Computed values

At the r²SCAN+rVV10 level, LiTl4Pa3Se8 (R-3m) shows a volume of 28.7 Å^3/atom.

According to r²SCAN, NaTlS (P3m1) has a volume of 27.3 Å^3/atom.

According to r²SCAN+rVV10, AgAsSe3 (C2/m, No. 12) has a volume of 24.1 Å^3/atom.

According to PET-OMat-S (machine-learned potential), Ni2In-type strontium difluoride (P6_3/mmc, No. 194) (at a pressure of 3 GPa) has a volume of 14.1 Å^3/atom. When SrF2 (Fm-3m) at ambient pressure is measured, the volume is 16.26 Å³/atom (diffraction).